## ordered Ga₀.₅Al₁.₅O₃ (R3), temperature: 300
PET-OMAD, anharmonic (SCPH), at 300 K, on a structure that the potential relaxed and DFT didn't results
volume at 300 K by SCPH in a learned potential: 8.95 Å³ per atom
vibrational entropy at 300 K by SCPH in a learned potential: 62.0 J/(mol K)

## ordered Si₀.₅Ge₀.₅ (P-6m2)
PET-OMAD-S (machine-learned potential) results
entropy at 298.15 K: 26.54 J/(mol K)

## epsilon-titanium(II) hydride (TiH2), at 12 GPa
PET-OMAD-S (machine-learned potential) results
lowest optical phonon at the zone centre (negative if imaginary): 1243 cm⁻¹
mean linear thermal expansion coefficient at 300 K: 6.394 10⁻⁶/K
mean Grüneisen parameter at 300 K: 1.553
heat capacity at constant pressure at 300 K: 25.845 J/(mol K)
entropy at 298.15 K: 25.125 J/(mol K)
observed: TiH2 (Fm-3m) at ambient pressure: linear thermal expansion coefficient 12.53 10⁻⁶/K (powder, 303 to 673 K, in-situ EXAFS); TiH2 (I4/mmm) at ambient pressure: heat capacity 30.3 J/(mol K) (298.15 K), standard entropy 29.7 J/(mol K) (298.15 K)

## LuNiSi₃ (Cmmm), element: Ni
PBEsol, harmonic, at constant volume results
harmonic heat capacity at 298 K by PBEsol: 108.5 J/(mol K)

## RhSbZr (F-43m)
r2SCAN+rVV10, harmonic results
vibrational entropy at 298 K by r2SCAN: 96.6 J/(mol K)
lowest phonon among the waves that double the cell (negative if imaginary) by r2SCAN: 105 cm⁻¹
highest phonon at Γ without the LO shift by r2SCAN: 211 cm⁻¹
mean phonon frequency by r2SCAN: 168 cm⁻¹
zero-point energy by r2SCAN: 31.2 meV per atom
ratio of the lowest phonon gap's upper edge to its lower (1 if there is no gap) by r2SCAN: 1

## chalcopyrite copper gallium ditelluride (CuGaTe2)
DFT-PBEsol results
heat capacity at constant pressure at 300 K: 96.48 J/(mol K)
entropy at 298.15 K: 161.04 J/(mol K)

## PtTmZn₄ (P6₃/mmc)
PBEsol, harmonic, at constant volume results
harmonic heat capacity at 298 K by PBEsol: 144.0 J/(mol K)

## scheelite-type SrMoO4 (I41/a)
PET-OMAD-S (machine-learned potential) results
mean linear thermal expansion coefficient at 300 K: 12.60 10⁻⁶/K
mean Grüneisen parameter at 300 K: 1.165
heat capacity at constant pressure at 300 K: 117.24 J/(mol K)
entropy at 298.15 K: 138.06 J/(mol K)
observed: linear thermal expansion coefficient 11.5 10⁻⁶/K (powder, 298 to 1273 K, high-temperature X-ray diffraction), Grüneisen parameter 1.034 (Hill average from single-crystal elastic constants, ultrasonic pulse), heat capacity 27.982 cal/(mol K) (298 K), standard entropy 136.6 J/(mol K) (298.15 K, low-temperature calorimetry)

## Ca₂CdPd₂ (Immm), element: Cd
r2SCAN, harmonic, at constant volume results
harmonic heat capacity at 298 K by r2SCAN: 120.5 J/(mol K)

## polar lithium osmate (LiOsO3)
DFT-PBEsol results
lowest optical phonon at the zone centre (negative if imaginary): 173.1 cm⁻¹
mean linear thermal expansion coefficient at 300 K: 9.189 10⁻⁶/K
mean Grüneisen parameter at 300 K: 1.447
heat capacity at constant pressure at 300 K: 96.90 J/(mol K)
entropy at 298.15 K: 87.95 J/(mol K)

## TlYTe2 (R-3m)
DFT-PBEsol results
entropy at 298.15 K: 197.68 J/(mol K)

## Cu₂Ge₂Sm (I4/mmm)
PBEsol, quasi-harmonic to first order, at constant pressure, with the electrons' part, if any results
heat capacity at constant pressure at 300 K by PBEsol: 122.0 J/(mol K)

## β-cristobalite silicon(IV) oxide (SiO2) (I-42d)
DFT-PBEsol results
lowest optical phonon at the zone centre (negative if imaginary): 125.7 cm⁻¹
mean Grüneisen parameter at 300 K: 0.439
heat capacity at constant pressure at 300 K: 45.45 J/(mol K)
entropy at 298.15 K: 42.84 J/(mol K)
observed: SiO2 (P3121): heat capacity 44.4 J/(mol K) (298.15 K, evaluated compilation); SiO2 (alpha, P3121): standard entropy 41.84 J/(mol K) (298 K); SiO2 (alpha-quartz, P3121): Grüneisen parameter 0.703 (298 K)

## MoP (P-6m2)
DFT-PBEsol results
mean linear thermal expansion coefficient at 300 K: 5.180 10⁻⁶/K
thermal expansion coefficient across the c axis at 300 K: 5.303 10⁻⁶/K
thermal expansion coefficient along the c axis at 300 K: 4.935 10⁻⁶/K
mean Grüneisen parameter at 300 K: 1.456
heat capacity at constant pressure at 300 K: 42.74 J/(mol K)
entropy at 298.15 K: 40.98 J/(mol K)

## niobium diphosphide (NbP2) (C2/m)
PET-OMAD-S (machine-learned potential) results
mean linear thermal expansion coefficient at 300 K: 5.179 10⁻⁶/K
mean Grüneisen parameter at 300 K: 0.969
heat capacity at constant pressure at 300 K: 65.34 J/(mol K)
entropy at 298.15 K: 66.63 J/(mol K)

## BeGeOs (I4mm), element: Ge
PBEsol, harmonic results
ratio of the lowest phonon gap's upper edge to its lower (1 if there is no gap) by PBEsol: 1.31
zero-point energy by PBEsol: 49.9 meV per atom
vibrational entropy at 298 K by PBEsol: 71.1 J/(mol K)
mean frequency of Ge's vibrations by PBEsol: 213 cm⁻¹
mean force constant of Ge by PBEsol: 214 N/m
root-mean-square displacement of Ge along one axis at 0 K by PBEsol: 0.0346 Å

## fluorite-type AuIn₂
DFT-PBE results
mean linear thermal expansion coefficient at 300 K: 22.66 10⁻⁶/K
mean Grüneisen parameter at 300 K: 2.163
heat capacity at constant pressure at 300 K: 77.73 J/(mol K)
entropy at 298.15 K: 149.22 J/(mol K)

## AgBiSn₃Te₅ (R3m), temperature: 600
PET-OMat, anharmonic (SCPH), on a structure that the potential relaxed and DFT didn't results
vibrational free energy at 600 K by SCPH in a learned potential: -285.2 meV per atom
vibrational entropy at 600 K by SCPH in a learned potential: 707 J/(mol K)

## Pb (Fm-3m)
DFT-PBE results
mean linear thermal expansion coefficient at 300 K: 26.46 10⁻⁶/K
mean Grüneisen parameter at 300 K: 2.442
heat capacity at constant pressure at 300 K: 26.66 J/(mol K)
entropy at 298.15 K: 64.33 J/(mol K)
observed: linear thermal expansion coefficient 29 10⁻⁶/K (fcc, 273 to 373 K), Grüneisen parameter 2.73 (fcc), heat capacity 26.44 J/(mol K) (298.15 K), standard entropy 64.8 J/(mol K) (298.15 K, evaluated compilation)

## cubic Laves phase Co₂Lu
PBEsol, quasi-harmonic to first order, at constant pressure, with the electrons' part, if any results
heat capacity at constant pressure at 300 K by PBEsol: 75.0 J/(mol K)

## cubic trilithium bismuthide (Li3Bi) (Fm-3m)
PET-OMAD-S (machine-learned potential) results
lowest optical phonon at the zone centre (negative if imaginary): 164.7 cm⁻¹
mean linear thermal expansion coefficient at 300 K: 38.14 10⁻⁶/K
mean Grüneisen parameter at 300 K: 1.570
heat capacity at constant pressure at 300 K: 94.32 J/(mol K)
entropy at 298.15 K: 123.20 J/(mol K)

## CsCl-type HgHo
r2SCAN, harmonic, at constant volume results
harmonic heat capacity at 298 K by r2SCAN: 49.4 J/(mol K)

## calcium wolframate (CaWO4) (I4₁/a)
r2SCAN, quasi-harmonic to first order, at constant pressure results
heat capacity at constant pressure at 300 K by r2SCAN: 114.0 J/(mol K)
observed: heat capacity 116 J/(mol K) (scheelite, 292 to 323 K)

## cubic perovskite caesium calcium fluoride (CsCaF3) (Pm-3m)
DFT-PBE results
lowest optical phonon at the zone centre (negative if imaginary): 84.18 cm⁻¹
mean linear thermal expansion coefficient at 300 K: 18.58 10⁻⁶/K
mean Grüneisen parameter at 300 K: 1.321
heat capacity at constant pressure at 300 K: 117.90 J/(mol K)
entropy at 298.15 K: 171.50 J/(mol K)